Calculated properties

compound  symmetry  case  experimental value  functional  remark  result
amorphous Zr51Si49 oxide  -  -  -  r2SCAN+rVV10  a learned potential made the glass  mean Born effective charge (BEC) on oxygen atoms -2.10 e; mean Born effective charge (BEC) on silicon atoms 3.54 e; mean Born effective charge (BEC) on zirconium atoms 4.82 e
Li contact on Ge (100)  -  -  -  r2SCAN with HSE06 band edges  -  electron barrier height 0.10 eV; hole barrier height 0.55 eV
half-Heusler ScPdSb  F-43m  O on Sb's site  -  r2SCAN with HSE06 band edges  -  (1−/0) acceptor level above the valence band 0.02 eV; (1−/0) acceptor level below the conduction band 0.45 eV
Rh7Co2  P-31m  (0001) surface, 12.8 Å film  -  HSE06  not the ground state  theoretical band gap 0.00 eV
NaTi2O4  Pnma  -  -  r2SCAN  -  magnetic Curie temperature 119 K; magnetic ordering temperature in the mean-field approximation 311 K; θCW 304 K; bandwidth of spin-wave excitations 698 meV
Ni8MgLaB2  P6/mmm  -  -  r2SCAN  -  interband ε2 at 0.5 eV 69; interband ε2 at 0.75 eV 59; interband ε2 at 1 eV 51; interband ε2 at 1.25 eV 40; interband ε2 at 1.5 eV 31; interband ε2 at 2 eV 24
Sr2SnO4  Cmce  -3% biaxial strain in the (100) plane  unstrained Sr2SnO4 (Cmce): optical gap = 4.6 eV (roughly, at an unstated temperature, by optical absorption)  DD-RSH-CAM  -  theoretical minimum direct energy gap 6.803 eV
amorphous Ag20Te51S29  -  -  -  r2SCAN+rVV10  a learned potential made the glass  mass density 5.695 g/cm3; elastic modulus 26.815 GPa; average coordination number Z 3.340; mean bond length 2.710 Å; energy of formation from the elements 0.077 eV per atom
NbYN2  P6_3/mmc  -  -  HSE06 + SOC  -  ratio of a-axis electrical conductivity to relaxation time at room temperature without doping 0.0027 ×10¹⁸ per Ω m s; ratio of a-axis electrical conductivity to relaxation time at 600 K without doping 0.21 ×10¹⁸ per Ω m s; ratio of a-axis electrical conductivity to relaxation time at 900 K without doping 1.1 ×10¹⁸ per Ω m s; conductivity-to-relaxation-time ratio (undoped, c direction, 300 K) 0.0013 ×10¹⁸ per Ω m s; conductivity-to-relaxation-time ratio (undoped, c direction, 600 K) 0.11 ×10¹⁸ per Ω m s; conductivity-to-relaxation-time ratio (undoped, c direction, 900 K) 0.64 ×10¹⁸ per Ω m s
AlN (aluminum nitride)  F-43m  -  electronic permittivity = 4.2 (zinc blende)  r2SCAN  -  centre wavenumber of the strongest Raman band 664 cm-1; percentage of the total Raman spectral area in the strongest line 100; directionally averaged high-frequency permittivity 4.26
KCa4(BO3)3  Ama2  N on O's site, site 8c at 0.03 0.4 0.29  -  r2SCAN with HSE06 band edges  -  unpaired electron count at charge +1 0.00; unpaired electron count at charge 0 1; unpaired electron count at charge -1 0.00
BiBaS2F  P4/nmm  -  -  r2SCAN+rVV10  -  ρ 5.83 g/cm3
SrRh2Se4O12  P2/m  -  -  r2SCAN  -  Fröhlich electron-phonon coupling parameter for holes 3.30; binding energy E_pol of a hole polaron 187 meV; mean energy of the longitudinal polar phonons 55 meV
LaZrO2N  Pnma  -  -  r2SCAN  -  shortest Zr–O bond length 2.12 Å; shortest Zr–N bond length 2.17 Å; shortest La–N bond length 2.41 Å
MgSr2H6  P-3m1  conduction-band electrons  -  HSE06 + SOC  -  Seebeck coefficient α for a doping density of 1e+18/cm³ at 600 K -636 uV/K; Seebeck coefficient α for a doping density of 1e+19/cm³ at 600 K -438 uV/K; Seebeck coefficient α for a doping density of 1e+20/cm³ at 600 K -245 uV/K; Seebeck coefficient α for a doping density of 1e+21/cm³ at 600 K -87 uV/K
NaB(OH)4  P212121  -  -  r2SCAN  -  highest linear electro-optical (Pockels) coefficient 0.67 pm/V; maximum n³r 2.29 pm/V; maximum electro-optic figure of merit n³r/ε (ε along the field) 0.38 pm/V
SnAg2CaSe4  I-42m  at the lattice parameters of CaAg2SnS4  -  GW (G₀W₀@r2SCAN)  -  theoretical band gap 1.86 eV
Ti2Sb  P4/nmm  -  -  r2SCAN  -  net magnetization 0.00 Bohr magnetons per atom
hexagonal BaAl2O4  P63  Mg on Al's site, site 2b at 1/3 2/3 0.8  -  HSE06  further charges may be stable  (1−/1+) transition level above the valence band 0.93 eV; (1−/1+) transition level below the conduction band 4.88 eV
MgRh2Al  P4/mmm  -  -  r2SCAN  -  Rh 4d PDOS at EF (states/eV/Rh atom) 0.34; Al 3p PDOS at EF (states/eV/Al atom) 0.18
AlBeAsTe  P6_3mc  -  -  r2SCAN  -  average volume per atom 22.9 Å^3/atom
AlCoO3(100) surface  Pna2_1  non-spin-polarized  -  r2SCAN  -  E_vac − E_VBM 6.98 eV
Ir3RuCa2Si4  P-4m2  -  -  r2SCAN  -  g(EF) 0.41 per eV per atom
Zn4Rh4La3  Immm  -  -  r2SCAN with the coupling to phonons  -  r2SCAN Sommerfeld coefficient 19.98 mJ/(mol K²)